Q: What does DFT-PBEsol give for MoSi2-type Ti₂Pd?
A: The volume per atom is 15.5 Å^3/atom.
Experimentally, it has a volume of 16.00 Å³/atom (diffraction).

Q: What does r²SCAN+rVV10 give for Cr1 La1 O6 Te1 in P3̄1c?
A: The calculated bandgap energy is 2.72 eV.

Q: What does r²SCAN+U+rVV10 give for Co1 I5 Mo1 in C2/m?
A: The density is 5.46 g/cm³ and the energy above the convex hull of competing phases is 14 meV per atom.

Task: estimate the r²SCAN+rVV10 result for an atomically thin sheet of WS₂ (tungsten disulphide) in P6₃/mmc (2L).
Answer: energy of cleavage 0.39 J/m^2